DFT results

When Ca₃Fe₂O₉Ru [P4/mmm, No. 123] is calculated with PBEsol, the net magnetic moment μ is 0.49 μB/atom.
We ran r2SCAN on In₂S₄Yb [Cccm, No. 66] and found that its modulus of hydrostatic compression is 40.3 GPa.
We ran optB88-vdW on BiP₂S₇Tl₂ [C2/c, No. 15] and found that its cell parameter a is 23.281 angstrom, its b-axis length is 6.744 angstrom, its c is 18.567 angstrom and its ∠(a, c) is 120.88 deg.
When CsF₆KPb [P3m1, No. 156] is calculated with HSE06 (remark: doubtful: the cell and its end members may not have kept one structure), the excess enthalpy over a mechanical mixture of P-3m1 Cs₂PbF₆ and P-3m1 K₂PbF₆ is 12.92 meV/atom.
When AgAuN₂Zr₄ [Amm2, No. 38] is calculated with r2SCAN, the stiffness matrix element C44 is 38.0 GPa, the stiffness matrix element C55 is 93.3 GPa and the stiffness matrix element C66 is 90.9 GPa.
When Nb₂P₂V₃ [C2/m, No. 12] is calculated with r2SCAN, the worst-axis ρ_0λ is 15.2 ×10⁻¹⁶ Ω m².
We ran HSE06 on ilmenite-type CaO₃Sn (-4.5% biaxial strain in the (0001) plane) and found that its electron effective mass m* is 0.39 m_0.
When Ca₂Cl₆Sr [P-62m, No. 189] (on the lattice of Ca2SrBr6) is calculated with PBEsol, the frequency of the lowest Γ-point optical mode (negative values denote imaginary frequencies) is -106.7 1/cm.
When PtTi [Cmcm, No. 63] is calculated with r2SCAN, the electric field gradient (EFG) V_zz at titanium nuclei is 1.36 ×10²¹ V/m², the EFG asymmetry parameter η at the Ti site is 0.39, the size of the Ti NMR quadrupolar coupling C_Q is 8.12 MHz and the highest pure quadrupole resonance frequency of titanium is 1.71 MHz.
When Cl₈In₂Mg₃ [C2/m, No. 12] is calculated with r²SCAN+rVV10 shifted to the HSE06 gap, the refractive index extrapolated to infinite wavelength is 1.82, the optical dielectric constant is 3.30, the index of refraction n for 589 nm light is 1.87, the birefringence Δn at long wavelengths is 0.035, the Δn(589 nm) is 0.035 and the Abbe number V_d is 23.
We ran r2SCAN on C2H7N11 [P-1] and found that its r2SCAN-calculated gap in the absence of spin-orbit effects is 3.74 eV.
In the lab, Cl4Cs2Cu (Pnma) shows a volume of 32.88 Å³/atom (diffraction). When Cl₄Cs₂Cu [Pnma, No. 62] is calculated with r²SCAN+rVV10, the cell volume per atom is 31.6 Å³/atom.
We ran r2SCAN on Ca₂Cu₁₅Li₂ [R-3m, No. 166] and found that its resistivity × mean free path (ρλ) is 12.6 10⁻¹⁶ Ω m², its best-axis ρλ product is 10.8 10⁻¹⁶ Ω m², its product of bulk resistivity and mean free path along the least favourable axis is 13.7 10⁻¹⁶ Ω m² and its net transport spin polarization along the majority-spin direction is 0.00 %.
When Au₃Sn₄ [C2/m, No. 12] is calculated with r2SCAN, the stiffness matrix element C44 is 16.1 GPa, the stiffness matrix element C55 is 15.2 GPa, the stiffness matrix element C66 is 13.7 GPa, the stiffness matrix element C15 is 3.5 GPa, the stiffness matrix element C25 is -2.7 GPa and the stiffness matrix element C35 is 0.8 GPa.
We ran r2SCAN on CaMg₉Sr₂ [R-3m, No. 166] and found that its unscreened intraband plasma energy is 4.50 eV, its smallest principal Drude plasma energy ħω_p is 4.33 eV, its position of the lowest plasmon resonance is 9.79 eV, its −ε_1/ε_2 at 633 nm is 1.2, its fraction of incident sunlight absorbed by an opaque specimen is 23 % and its visible transmittance T_vis at a film thickness of 10 nm is 35 %.
We ran r²SCAN+rVV10 on CsCl-type SmRh(110) deposited on bcc Mo(110), fit 2 and found that its separation work is 3.35 J/m^2, its shortest film–substrate distance is 2.48 angstrom and its contact potential difference is -1.17 eV.
When Ag₃CuF₈ [C222, No. 21] is calculated with r2SCAN (remark: may be too low, without LO-TO splitting), the highest lattice vibrational frequency is 498 1/cm.
We ran r2SCAN on CaCo2N2 [I4/mcm] and found that its nearest-neighbour bond length d(Co–N) is 1.71 angstrom and its nearest-neighbour bond length d(Ca–N) is 2.95 angstrom.
We ran r²SCAN shifted to the HSE06 gap on H₇Mg₃Mn [P6₃/mmc, No. 194] and found that its n_⊥c (λ = 589 nm) is 2.13 and its n (E ∥ c, λ = 589 nm) is 2.09.
We ran r²SCAN+rVV10 with HSE06 band edges on a Bi_Pb center in rock-salt PbTe [Fm-3m, No. 225] (in the growth that favours it most) (remark: further charges may be stable) and found that its energy of defect formation with the Fermi level at the gap centre is 0.11 eV.
We ran PBEsol on CaNbO₃ [Pnma, No. 62] and found that its theoretical band gap is 0.00 eV.
We ran r²SCAN+SOC on K₂S₅ [P2₁2₁2₁, No. 19] and found that its ratio of electrical conductivity to relaxation time at 900 K without doping is 4.7e-05 ×10¹⁸ per Ω m s.
We ran Boltzmann equation in r²SCAN on Ag2ZnSnTe4 [I-4] and found that its off-diagonal fraction κ_OD/κ_L at 300 K (BTE, r2SCAN) is 4.69 %, its ratio of maximum to minimum directional lattice thermal conductivity at 300 K from the Boltzmann transport equation with the r2SCAN functional is 1.04, its minimum over directions of the lattice thermal conductivity κ_l at 300 K from r2SCAN Boltzmann transport is 1.66 W/m-K, its ⟨Γ/ω⟩ (phonon BTE, r2SCAN, 300 K) is 3.91 %, its r2SCAN BTE lattice thermal conductivity at 300 K, averaged over x, y and z is 1.70 W/m-K and its direction-averaged κ_L (r2SCAN, 300 K, 20 nm grains) is 0.551 W/m-K.
When a Mg_Al center in Ag₂Al₂STe₃ [C2, No. 5] is calculated with r²SCAN+rVV10 with HSE06 band edges, the acceptor ionization energy (-1/0) is 0.08 eV and the acceptor level (-1/0) below E_c is 2.07 eV.
When Cl₅N₂Sr₄ [Immm, No. 71] is calculated with HSE06, the theoretical smallest direct gap is 1.62 eV.
When FFeO₃Se(001) [P2₁/c, No. 14] (outermost layer O, subsurface Se, from the bulk band edges) is calculated with r²SCAN+U, the CBM depth below vacuum is 4.15 eV.
We ran r²SCAN+U on ClKO₃Pu [Cmcm, No. 63] and found that its magnetisation μ_0M is 0.19 T.
We ran HSE06+SOC on electrons in the conduction band of B20 RhSi and found that its thermopower at 300 K for a doping level of 1e+18 cm⁻³ is 9 μV K⁻¹, its thermopower at 300 K for a doping level of 1e+19 cm⁻³ is 9 μV K⁻¹, its thermopower at 300 K for a doping level of 1e+20 cm⁻³ is 6 μV K⁻¹ and its thermopower at 300 K for a doping level of 1e+21 cm⁻³ is -20 μV K⁻¹.
We ran r²SCAN+rVV10 on Cu5AlO3S [P1] and found that its crystal density is 6.18 g/cc, its energy relative to the most stable decomposition products is 85 meV/atom, its cohesive energy E_c is 4.70 eV per atom and its D(E_F) is 0.11 per eV per atom.
We ran r2SCAN on AlO₄Sb [Cmmm, No. 65] (at 600 K) and found that its median mean free path Λ of thermal energy carriers is 24 nm, its median group velocity v_g of the heat carriers is 4.5 km/s and its median phonon lifetime (heat-carrying modes) is 4.8 ps.
We ran r2SCAN on CoFe₆Ni [R-3m, No. 166] and found that its cell volume per atom is 11.5 Å³/atom.
When Ag₄GaZn₂ [Cmmm, No. 65] is calculated with r2SCAN, the worst-axis ρ_0λ is 16.7 ×10⁻¹⁶ Ω m².